Simulation summary

| crystal | symmetry | case | theory | remark | result | observed |
|---|---|---|---|---|---|---|
| orthorhombic yttrium gallium nitride (Y₄GaN₅) | Immm, no. 71 | - | DFT-HSE06 | - | ΔE_f -1.38 eV atom⁻¹ | - |
| hexagonal RbBrF₂ | P6₃/mmc, no. 194 | - | DFT-r2SCAN | - | a-axis length 4.610 Å; unit cell dimension c 11.74 Å; ρ_calc 3.125 g cm⁻³; mean distance to the closest neighbouring atom 2.190 Å | - |
| triclinic C₇H₁₃Cl₂N₃OPt | P1̄, no. 2 | - | r2SCAN+rVV10 shifted to the HSE06 gap | - | refractive index for 589 nm light polarised at an angle of 10° to the a-axis 1.67; n(589 nm) at 36° from the b axis 1.86; refractive index at 589 nm at 17° to the c axis 1.99 | - |
| LiNbO3-type ZnGeO₃ | - | Cr(Zn) | r2SCAN with HSE06 band edges | further charges may be stable | (+4/+3) level relative to the valence band maximum 0.20 eV; (+4/+3) level's depth below the conduction band minimum 3.48 eV; (+3/+2) level relative to the valence band maximum 0.47 eV; (+3/+2) level's depth below the conduction band minimum 3.21 eV; (+2/+1) level relative to the valence band maximum 1.07 eV; (+2/+1) level's depth below the conduction band minimum 2.61 eV | - |
| Mn4InSnC2 | P-6m2 | - | DFT-r2SCAN | - | net magnetic moment μ 0.00 μB/atom | - |
| Ba2Sr6IrPd | Fm-3m | - | DFT-r2SCAN | - | average Ba Bader charge 0.26 e; average Sr Bader charge 0.95 e; average Ir Bader charge -3.30 e; average Pd Bader charge -2.51 e | - |
| cubic lanthanum ruthenium antimonide (LaRu₄Sb₁₂) | Im3̄, no. 204 | - | AM05 | - | B_0 106 GPa | bulk modulus = 98 GPa |
| amorphous Si69Y31 oxynitride with 50% N | - | - | r2SCAN+rVV10 | a learned potential made the glass | κ_min (Cahill-Pohl, 300 K) 1.2 W/m-K; κ_min (Cahill-Pohl, high-T limit) 1.5 W/m-K; longitudinal speed of sound 6.87 km s⁻¹; shear-wave velocity V_S 3.80 km s⁻¹ | - |
| 2H-MoS₂ | P6₃/mmc, no. 194 | temperature: 300 | Boltzmann equation in r2SCAN+rVV10 | - | isotropically averaged lattice contribution to the thermal conductivity at 300 K (vdW-corrected r2SCAN) 68.3 W/m-K; smallest eigenvalue of the κ_L tensor at 300 K (r2SCAN-BTE) 4.39 W/m-K; max-to-min anisotropy ratio of the phonon thermal conductivity at 300 K from r²SCAN BTE calculations 22.87; mean relative spectral width of the phonon modes at 300 K from Boltzmann transport theory at the r²SCAN level 0.19 %; relative coherence contribution to the lattice thermal conductivity at 300 K (BTE, r2SCAN) 0.05 % | thermal conductivity = 52 W/(m K) (298 K, few-layer) |
| orthorhombic Mg-Ni-Bi compound Mg₄NiBi | Immm, no. 71 | - | DFT-r2SCAN | - | NN Ni–Ni separation 2.29 Å; minimum Mg–Ni interatomic distance 2.50 Å; minimum Mg–Bi interatomic distance 3.00 Å | - |
| P63/mmc GaSe(0001) on P31c Si3N4(10-10) | - | - | r2SCAN+rVV10 | - | W_sep 0.49 J/m2; minimum distance across the interface d_min 2.56 Å; interface dipole Δ -1.05 eV | - |
| monoclinic Ba₂As₂O₅ | P2₁/c, no. 14 | - | DFT-r2SCAN | - | barium phonon band centre 98 cm⁻¹; arsenic phonon band centre 230 cm⁻¹; oxygen phonon band centre 362 cm⁻¹ | - |